Computed values

* TiOF [P21/c]: r²SCAN+rVV10 mean atomic volume 11.4 Å³/atom
* TlMnInBr4 [P21/m]: r²SCAN+U+rVV10 effective electron mass at 5° to the c direction 0.47 m_0, electron effective mass m_e* along the b direction 0.54 m_0, electron mass in a direction 5° away from the perpendicular to the b–c plane 0.80 m_0
* Li5Cu3Hf2Ti2O12 [C2]: r2SCAN ρ_calc 5.64 g/cc, energy above the convex hull of competing phases 43 meV atom⁻¹, atomization energy per atom 5.73 eV/atom
* In2CrO5 [Pnma]: r²SCANh r²SCANh bandgap E_g 1.24 eV, ΔE_g (smallest vertical gap minus band gap, r²SCANh) 0.07 eV
* Sc2PdAl [P4/mmm]: r2SCAN Sc 3d partial density of states at the Fermi level per eV per Sc atom 0.47, Pd 4d partial density of states at the Fermi level per eV per Pd atom 0.17, Al 3p partial density of states at the Fermi level per eV per Al atom 0.22
* MnFe6Pt [Pmm2]: r2SCAN D(E) averaged from about 0.4 eV below to about 0.4 eV above E_F 0.659 states/eV per atom, near-E_F spin polarization -23.60 %, largest local spin magnetic moment μ_spin 3.004 Bohr magnetons
* CeCuSn [P63mc]: r2SCAN ρλ along the worst axis 686 ×10⁻¹⁶ Ω m²
* ScTaIr2 [Pm]: r2SCAN ε′(633 nm) 1.9, ε_2 at 633 nm 23
* SrSeO3 [P21/m], (100) slab, slab thickness = 8.4 Å: PBEsol surface electron affinity (EA) 1.49 eV
* Hf3RuZn2 [P4/mmm]: r2SCAN reflectivity at 450 nm 52 %, reflectivity at 550 nm 58 %, reflectivity at 633 nm 59 %, reflectivity at 650 nm 59 %
* Cs4OBrF [P21/m]: r²SCAN+rVV10 mean atomic volume 35.0 Å³/atom
* Sr4MgAg3 [Pmm2]: r2SCAN Ag 4d PDOS per atom integrated over occupied states 9.9, Ag 4d-band center vs. E_F (occupied states) -4.98 eV
* BaV(PO4)2 [C2/m], at 600 K: r²SCAN+U κ_lat (a axis) 1.5 W/(m K), lattice thermal conductivity along the b axis 2.1 W/(m K), phonon thermal conductivity parallel to c 1.1 W/(m K)
* Ir3Co [I4/mmm], +2% [001] uniaxial strain: PBEsol+DMFT largest lasting magnetic moment of any d shell in the paramagnetic regime 0.484 Bohr magnetons, maximum short-time (τ = 0) d-shell moment 1.566 Bohr magnetons, quasiparticle mass enhancement factor m*/m_b 1.345
* Cs3Bi3PaSe8 [R-3m]: r²SCAN+rVV10 size of the spin moment per protactinium atom with spin-orbit interaction included 0.81 Bohr magnetons
* α-SnO, fluorine-yttrium pair (F_{O}–Y_{Sn}): HSE06 (remark: F_O–Y_Sn(+2) has rearranged away from the named sites; F_O–Y_Sn(0) has rearranged away from the named sites) trap level E_t − E_v (+2/0) 0.32 eV
* NiGaTe2 [I-42d]: r²SCAN+rVV10 Fermi-level DOS including spin-orbit effects 0.57 per eV per atom
* K2AlP2S7 [C2/m]: r²SCAN+rVV10 calculated direct band gap 2.60 eV
* Mg6Ag5Al [Immm]: r2SCAN stiffness matrix element C11 128 GPa, stiffness matrix element C12 64.0 GPa, stiffness matrix element C13 14.5 GPa, stiffness matrix element C22 78.3 GPa, stiffness matrix element C23 61.3 GPa, stiffness matrix element C33 128 GPa
* IrSnTe4 [C2/m]: MS-PBEl D(E) averaged from about 0.2 eV below to about 0.2 eV above E_F 0.386 states/eV per atom
* rhombohedral Sb2Te3 [R-3m]: PBE B_0 16 GPa; vs expt.: bulk modulus = 40 GPa (equation of state with B' = 4.0)
* Hf2RuPdBi2 [I-42d], hafnium-site vacancy, growth conditions giving the lowest defect formation energy: r²SCAN with HSE06 band edges (remark: further charges may be stable) formation energy (charge -4, Fermi level at VBM) 3.85 eV
* Cs2MnF5 [P4/mmm], at 300 K: r²SCAN+U median speed of the phonons responsible for heat conduction along the easiest heat-flow direction 1.8 km/s, median relaxation time τ of the heat carriers in the direction of maximum thermal conductivity 1.6 ps
* Ni5Pt4Cu [C2/m]: r²SCAN+SOC spin magnetization μ₀M 0.51 T
* ScCo2B6 [Immm]: r2SCAN imaginary dielectric function ε_2 (interband only) at 3 eV 13, imaginary dielectric function ε_2 (interband only) at 5 eV 10
* ZrTiPt6 [P4/mmm]: r2SCAN formation energy from the elements -1.01 eV/atom
* Sr3PdAl3Ge2 [P-62m]: WC (remark: doubtful) D(E) averaged from about 0.2 eV below to about 0.2 eV above E_F 0.427 states/eV per atom
* Li3VO4 [I-42m]: r2SCAN (remark: doubtful) average electron effective mass 5.33 m_0
* CsKWS4 [P21/m]: r²SCAN+rVV10 shifted to the HSE06 gap absorption threshold for vertical transitions at α = 1 μm⁻¹ 2.93 eV, calculated absorption threshold measured from the band-gap energy 0.04 eV, absorption threshold for vertical transitions at α = 10 μm⁻¹ 3.20 eV, α_dir(589 nm) 0.00 per μm, ideal PCE at 0.5 μm absorber thickness (direct transitions only) 5.4 %
* Mg2PtO4 [Imma]: r2SCAN stiffness matrix element C11 237 GPa, stiffness matrix element C12 86.1 GPa, stiffness matrix element C13 117 GPa, stiffness matrix element C22 321 GPa, stiffness matrix element C23 130 GPa, stiffness matrix element C33 196 GPa
* CdAs2 [I4122], Ge on As's site: r²SCAN+rVV10 with HSE06 band edges trap level E_t − E_v (0/-1) 0.08 eV, trap depth E_c − E_t (0/-1) 0.85 eV
* NiCu2Si [I4/mmm]: r2SCAN D(E) averaged from about 0.2 eV below to about 0.2 eV above E_F 0.345 states/eV per atom, average band velocity magnitude at E_F 6.735 10⁵ m/s